- W6Fe6C (Fd-3m): DFT (r2SCAN) mean W Bader volume 15.3 Å3, mean Fe Bader volume 10.9 Å3, mean C Bader volume 9.6 Å3
- tetragonal YPd2Si2 (I4/mmm, no. 139): DFT (r2SCAN) rms displacement of Y along c at 298 K 0.078 Å, rms displacement of Y perpendicular to c at 298 K 0.077 Å, rms displacement of Pd along c at 298 K 0.082 Å, rms displacement of Pd perpendicular to c at 298 K 0.077 Å, rms displacement of Si along c at 298 K 0.074 Å, rms displacement of Si perpendicular to c at 298 K 0.077 Å
- triclinic Zr15VO32 (P1, no. 1): hybrid DFT (HSE06) calculated E_gap 3.33 eV
- monoclinic BaMg2Si2O7 (C2/c, no. 15), (11-2) surface plane, terminated by Ba over BaO and 4 O, from the bulk band edges: hybrid DFT (HSE06) surface ionization potential 7.11 eV
- Sr3Th2ZrP6 (C2/m): r2SCAN+rVV10 mean atomic volume 26.0 A^3/atom
- orthorhombic NH4CH2NS2 (Pca2_1, no. 29): r2SCAN+rVV10 C-site V_zz 3.21 ×10²¹ V/m², η_Q(C) 0.15
- cubic PdGe2 (Fm-3m, no. 225), (110) surface plane, terminated by PdGe2 over PdGe2: DFT (r2SCAN) isotropic part of the surface stress tensor (positive for tension) 2.9 N/m
- rhombohedral KCrS2 (R-3m, no. 166), at T = 600 K: DFT (r2SCAN) force from third-order IFCs as % of that from second-order IFCs at classical thermal displacements 24, percentage of the inverse lifetime of heat-carrying phonons due to four-phonon collisions 16, 100 × κ_C/(κ_P + κ_C) 4
- tetragonal YZn2Sn (P4/mmm, no. 123): DFT (r2SCAN) CIELAB lightness L* 85, CIE a* -1, b* -2, CIELAB chroma C* 2
- cubic La6YSe8 (Fm-3m, no. 225): r2SCAN+rVV10 B_0 65 GPa
- triclinic Na3BiSb2Se6 (P-1, no. 2), (10-1) surface plane: DFT (r2SCAN) surface ionization potential 5.18 eV
- rhombohedral ordered Mo0.5W0.5B2 (R-3m, no. 166), superlattice with a 2 + 2 repeat: SevenNet-l3i5 (machine-learned potential) G_VRH 127.7 GPa, isotropic Young's modulus in the Voigt–Reuss–Hill (VRH) scheme 339.1 GPa, c11 481.2 GPa, c12 234.6 GPa, c13 232.9 GPa, c33 612.8 GPa
- rhombohedral IrF3 (R-3c, no. 167), at T = 300 K: DFT (r2SCAN) force from third-order IFCs as % of that from second-order IFCs at classical thermal displacements 16, percentage of the inverse lifetime of heat-carrying phonons due to four-phonon collisions 16, 100 × κ_C/(κ_P + κ_C) 2
- tetragonal Rh4CuZnGa2 (P4/mmm, no. 123): DFT (r2SCAN) (remark: metallic, and in good metals electrons carry most of the heat) K/μ 2.34, v_l 5.58 km s⁻¹, shear-wave speed c_s 2.91 km s⁻¹, mean sound speed 3.26 km s⁻¹, Debye temperature 410 K, minimum phonon thermal conductivity 1.1 W/m·K
- monoclinic KTbP4O12 (P2_1, no. 4): DFT (r2SCAN) splitting of the top two valence bands 0.00 eV
- monoclinic Na3PuS4 (P2/c, no. 13): DFT (r2SCAN) Pu-site μ_spin magnitude (incl. SOC) 3.25 μB, S-site μ_spin magnitude (incl. SOC) 0.13 μB, spin contribution to the total magnetic moment with SOC 2.87 μB per formula unit
- rhombohedral SrNi2Ge (R-3m, no. 166): SOGGA DOS within ~0.4 eV of E_F 0.637 states/eV per atom
- L21 Ru2TaGa: DFT (r2SCAN) ε_2^inter(0.5 eV) 7.0, ε_2^inter(0.75 eV) 6.8, ε_2^inter(1 eV) 6.9, ε_2^inter(1.25 eV) 11, ε_2^inter(1.5 eV) 17, ε_2^inter(2 eV) 19
- AlGaN2(010) (Pmc2_1) [wurtzite (10-10)] contacted by Pt2Ge3(100) (Pnma): r2SCAN+rVV10 with HSE06 band edges (remark: this method failed a lab check: a barrier's change between two metals on one substrate) φ_Bn 1.98 eV, φ_Bp 2.41 eV
- triclinic Rb2In2(Te4O10)(TeO3)2 (P-1, no. 2): DFT (r2SCAN) K/μ 1.66, v_l 3.44 km s⁻¹, shear-wave speed c_s 1.99 km s⁻¹, mean sound speed 2.21 km s⁻¹, Debye temperature 252 K, minimum phonon thermal conductivity 0.61 W/m·K
- orthorhombic UBN (Cmcm, no. 63): DFT (r2SCAN) mean atomic volume 11.9 A^3/atom [experimental value: volume = 11.75 Å³/atom (diffraction)]
- rhombohedral Am6ReO12 (R-3, no. 148): DFT (r2SCAN) Am 6d partial density of states at the Fermi level per eV per Am atom 0.050, Am 5f partial density of states at the Fermi level per eV per Am atom 0.57, Re 5d partial density of states at the Fermi level per eV per Re atom 2.08, O 2p partial density of states at the Fermi level per eV per O atom 0.16
- MgRuO4 (Pnc2): DFT (r2SCAN) Mg-site V_zz -0.95 ×10²¹ V/m², η_Q(Mg) 0.35, Mg NQCC (absolute value) 4.56 MHz, position of the highest-frequency peak in the magnesium NQR spectrum 1.34 MHz, Ru-site V_zz -12.6 ×10²¹ V/m², η_Q(Ru) 0.61
- orthorhombic Li2Cd5O5 (Amm2, no. 38): DFT (r2SCAN) B_0 83 GPa